According to DFT-r2SCAN, cubic MnCoRh₂ in #225 has a volume of 13.4 Å³/atom.
At the r²SCAN+rVV10 level, LiMg(CN2)(N3) in P2/m shows a volume of 10.6 Å³/atom.
According to r²SCAN+rVV10, tetragonal Mg₅SiAs₂ in #119 has a volume of 22.7 Å³/atom.
According to DFT-PBE, zinc-blende boron nitride has a volume of 6.0 Å³/atom. Measurements on it find a volume of 5.91 Å³/atom (diffraction).
According to DFT-r2SCAN, rhombohedral BaSbO₃Se in #148 has a volume of 22.1 Å³/atom.
According to r²SCAN+rVV10, orthorhombic RbTh₂Se₆ in #71 has a volume of 30.1 Å³/atom.
According to DFT-PBE, tetragonal TaNi₄ in #87 has a volume of 12.1 Å³/atom.
At the DFT-r2SCAN level, orthorhombic HoLuO₃ in #62 shows a volume of 13.3 Å³/atom.
According to r²SCAN+rVV10, tetragonal TlAg₂PS₄ in #121 has a volume of 22.2 Å³/atom.
According to DFT-PBE, tetragonal NiRh in #141 has a volume of 12.5 Å³/atom.
At the DFT-r2SCAN level, hexagonal LaC₆ in #194 shows a volume of 11.1 Å³/atom.
At the DFT-PBEsol level, rock-salt strontium oxide in #225 (under biaxial strain of -2% in the (001) plane) shows a volume of 16.3 Å³/atom. Experimentally, unstrained SrO (Fm-3m) has a volume of 14.99 Å³/atom (diffraction).
According to r²SCAN+rVV10, monoclinic CaPbTi₂O₆ in #7 has a volume of 11.7 Å³/atom.
At the r²SCAN+U level, monoclinic MnGeO₂ in #15 shows a volume of 13.2 Å³/atom.
According to DFT-r2SCAN, monoclinic SrP₂N₄ in #4 has a volume of 12.3 Å³/atom.
According to DFT-PBEsol, tetragonal BaV₂As₂ in #139 has a volume of 20.4 Å³/atom.